Simulation summary

Task: estimate the HSE06 result for the point defect Br_F (site 2 of 5) in CsBC2F8 (P2_1/m, No. 11) (substitution level 1/16).
Answer: calculated largest energy gap near the Fermi level 6.802 eV and calculated electronic gap between occupied and empty levels 6.802 eV

Task: estimate the vdW-DF-cx result for rhombohedral LaAlO3 (R-3c).
Answer: calculated largest energy gap near the Fermi level 3.805 eV and calculated electronic gap between occupied and empty levels 3.805 eV
Experimentally, it has a band gap of 5.6 eV (single crystal, optical measurement).

Q: What does HSE06 give for the point defect Va_Se⁰ in Al2BaS2Se2 (Cccm, No. 66) (42-site supercell)?
A: The calculated largest energy gap near the Fermi level is 2.965 eV and the calculated electronic gap between occupied and empty levels is 2.965 eV.

Q: What does r2SCANh give for CdCaI4 (C2/m, No. 12)?
A: The calculated largest energy gap near the Fermi level is 3.430 eV and the calculated electronic gap between occupied and empty levels is 3.430 eV.

Task: estimate the HSE06 result for the point defect Va_Se⁰ (next to 2 Cd, 2 Pb and 2 Sn) in Sn2CdPb3Se6 (P1, No. 1) (24-site supercell).
Answer: calculated largest energy gap near the Fermi level 0.771 eV and calculated electronic gap between occupied and empty levels 0.771 eV

Task: estimate the HSE06 result for the point defect Si_P (site 5 of 7) in Al5Ga2P7 (R3m, No. 160) (substitution level 1/21).
Answer: calculated largest energy gap near the Fermi level 1.767 eV and calculated electronic gap between occupied and empty levels 0.000 eV

Task: estimate the r2SCAN result for the point defect Al_In in corundum-type In2S3 (substitution level 1/12).
Answer: calculated largest energy gap near the Fermi level 1.150 eV and calculated electronic gap between occupied and empty levels 1.150 eV
Measurements on undoped In2S3 (beta, tetragonal, I41/amd) find a band gap of 2.0 eV (single crystal, optical absorption).

Task: estimate the SG4 result for Sc substituting for In in In2Ge2O7 (Fd-3m) (1 in 8).
Answer: calculated largest energy gap near the Fermi level 1.585 eV and calculated electronic gap between occupied and empty levels 1.585 eV
Experimentally, undoped In2Ge2O7 (C2/m) has a band gap of 4.43 eV.